We ran r²SCAN on tetragonal La2Pd2O5 [P4_2/m] and found that its specific heat at 300 K is 0.327 J/(g K).
We ran r2SCAN + spin-orbit coupling on monoclinic KIn3S5 [C2/m] and found that its r2SCAN gap with the coupling is 2.01 eV.
We ran r²SCAN on neutral v_Sn in tetragonal V2FeNiSn2 [I-42d] (24-atom supercell, elemental reference states) (remark: doubtful: it includes the strain energy of another functional's geometry) and found that its formation energy is 3.1 eV.
We ran AM05 on Co2PtSiGe [Amm2] (at 6 GPa) and found that its density of states within about 0.4 eV of the Fermi level is 0.832 states/eV per atom and its largest spin moment on one atom is 0.732 μB.
We ran r²SCAN on YRu4Sn6 [I-42m] and found that its percent change of axes for 1 percent of volume (a) is 0.35 and its percent change of axes for 1 percent of volume (c) is 0.31.
When triclinic C4H5N3O2 [P1] (+2% strain applied along the [010] axis) is calculated with HSE06+BSE, the binding energy of the lowest direct exciton is 2.759 eV and the energy of the lowest bright exciton is 2.266 eV.
When InGaP2 (alloy, F-43m) at ambient pressure is measured, the band gap is 1.9 eV (295 K). We ran OFR2 on InGaP2 [P3m1] (at 0.5 GPa) and found that its calculated smallest direct gap is 0.811 eV.
When trigonal Pb2SnSSe2 [P-3m1] (+2% (10-10) biaxial strain) is calculated with BEEF-vdW, the lowest optical phonon at the zone centre (negative if imaginary) is -56.18 cm⁻¹.
When the (110) surface of rock-salt ZrN [Fm-3m] (ending in ZrN over ZrN) is calculated with r²SCAN, the outer atoms move out from slab middle (Zr) is -0.13 Å and the outer atoms move out from slab middle (N) is -0.11 Å.
We ran r2SCAN with HSE06 band edges on V_Sn in trigonal BaGaSnH [P3m1] and found that its unpaired electrons (charge +1) is 1, its unpaired electrons (charge -1) is 1 and its unpaired electrons (charge -2) is 0.00.
When orthorhombic Cr2Pt2AgAu3 [Fmmm] is calculated with BEEF-vdW, the density of states within about 0.2 eV of the Fermi level is 0.614 states/eV per atom, the spin polarisation near the Fermi level is 73.25 % and the largest spin moment on one atom is 3.683 μB.
When orthorhombic C2H2AgClN2S2 (001) [P2_12_12_1] (H termination above N, from the bulk band edges) is calculated with r2SCAN+rVV10, the surface ionization energy is 6.1 eV.
We ran r²SCAN on La6Mg23Bi [Fm-3m] and found that its field gradient Vzz (La) is 1.00 ×10²¹ V/m², its field gradient's asymmetry (La) is 0.00, its quadrupole coupling size (La) is 4.99 MHz, its highest NQR line (La) is 1.07 MHz and its field gradient Vzz (Bi) is 0.00 ×10²¹ V/m².
When trigonal CaYIrO6 [P-31c] is calculated with r²SCAN, the plasma frequency is 1.00 eV, the rms Fermi velocity is 1.16 ×10⁵ m/s, the resistivity times mean free path is 61.1 ×10⁻¹⁶ Ω m², the lowest plasma frequency is 0.88 eV, the highest plasma frequency is 1.20 eV and the resistivity times mean free path along best axis is 42.7 ×10⁻¹⁶ Ω m².
We ran r²SCAN on monoclinic Li4SeO5 (001) [C2/c] (11.6 Å thin film) and found that its surface energy is 0.7 J/m2.
When TaZnGa2 [I-4m2] is calculated with r²SCAN, the bulk modulus is 141 GPa.
When CsKPbF6 [P312] is calculated with r²SCAN, the field gradient Vzz (Cs) is -0.147 ×10²¹ V/m², the field gradient's asymmetry (Cs) is 0.00, the quadrupole coupling size (Cs) is 0.012 MHz, the highest NQR line (Cs) is 0.003 MHz, the field gradient Vzz (K) is 2.10 ×10²¹ V/m² and the field gradient's asymmetry (K) is 0.00.
When tetragonal BaSn2Te4 [I422] is calculated with r2SCAN+rVV10, the plasma frequency is 3.13 eV, the rms Fermi velocity is 7.38 ×10⁵ m/s, the resistivity times mean free path is 38.4 ×10⁻¹⁶ Ω m², the lowest plasma frequency is 2.23 eV, the highest plasma frequency is 4.41 eV and the resistivity times mean free path along best axis is 20.1 ×10⁻¹⁶ Ω m².
We ran r2SCAN+rVV10 on monoclinic C7H8N2OS [P2_1/c] and found that its electrons per atom (filled shells, C 2p) is 2.7, its band centre from the valence band top (filled shells, C 2p) is -5.16 eV, its electrons per atom (filled shells, H 1s) is 0.7, its band centre from the valence band top (filled shells, H 1s) is -5.50 eV, its electrons per atom (filled shells, O 2p) is 4.6 and its band centre from the valence band top (filled shells, O 2p) is -3.46 eV.
When NaZnSb (P4/nmm) is measured, the volume is 24.61 Å³/atom (diffraction). When NaZnSb [Pbca] is calculated with r²SCAN, the volume is 23 Å³/atom.
When I-42d CuGaSe2(101) on I-42d CuInS2(101), fit 2 is calculated with r2SCAN+rVV10 (remark: not checked against measurements), the valence offset (film less substrate) is 0.14 eV and the conduction offset (film less substrate) is 0.36 eV.
We ran r2SCAN+rVV10 on CsPrS2 [R-3m] and found that its formation energy is -2.1 eV/atom.
When Sn6SSeTe4 [P3m1] is calculated with rVV10 (remark: doubtful: the cell is unstable against strain in DFT), the elastic constant C11 is 70.56 GPa, the elastic constant C12 is 22.83 GPa, the elastic constant C13 is 23.55 GPa, the elastic constant C33 is 37.10 GPa and the elastic constant C44 is -98.13 GPa.
When tetragonal ZrVGe [I4/mmm] is calculated with r²SCAN, the resistivity times mean free path along worst axis is 103 ×10⁻¹⁶ Ω m².
When monoclinic ordered CaHf0.5Zr0.5N2 [P2/m] is calculated with r²SCAN, the rms displacement along one axis at 0 K (Ca) is 0.043 Å, the rms displacement along one axis at 0 K (Hf) is 0.028 Å, the rms displacement along one axis at 0 K (Zr) is 0.033 Å and the rms displacement along one axis at 0 K (N) is 0.053 Å.
We ran r²SCAN on tetragonal V8Au [I4/mmm] ([001] axis strained by +2%, remaining dimensions unchanged) and found that its calculated band gap is 0.0 eV.
We ran r²SCAN on orthorhombic Mg3YLu2Co2Au [Amm2] (at the lattice parameters of Mg3YLu2Ir2Au) and found that its mean distance to the nearest neighbour is 2.793 Å and its mean distance from the Co site to its 9 nearest neighbours is 2.895 Å.
We ran r2SCAN+rVV10 on CoSiTe4 [P1] (remark: the magnetic order is undecided) and found that its magnetic moment is 0.0 μB/atom.
When orthorhombic NiPtGe2 [Pmn2_1] is calculated with r²SCAN, the reflectance (450 nm) is 50 %, the reflectance (550 nm) is 53 %, the reflectance (633 nm) is 54 % and the reflectance (650 nm) is 55 %.
When HfZrZn3 [Cmcm] is calculated with r²SCAN, the colour CIELAB (L*) is 72, the colour CIELAB (a*) is 0.00, the colour CIELAB (b*) is 3 and the colour CIELAB (C*) is 3.
We ran WC on tetragonal Cd3BN3 [P4/mmm] and found that its density of states within about 0.2 eV of the Fermi level is 0.083 states/eV per atom, its shear modulus (Hill average) is 34.93 GPa, its Young's modulus (Hill average) is 95.61 GPa, its elastic constant C11 is 210.1 GPa, its elastic constant C12 is 96.07 GPa and its elastic constant C13 is 75.69 GPa.
We ran r²SCAN on ZrCu4Zn [F-43m] and found that its plasma energy is 1.7 eV, its root mean square Fermi speed is 0.30 ×10⁶ m/s, its states of both spins at Fermi level is 0.17 per eV per atom, its electron phonon coupling lambda is 0.12, its transport electron phonon coupling is 0.12 and its phonon energy below which half of the transport coupling lies is 16 meV.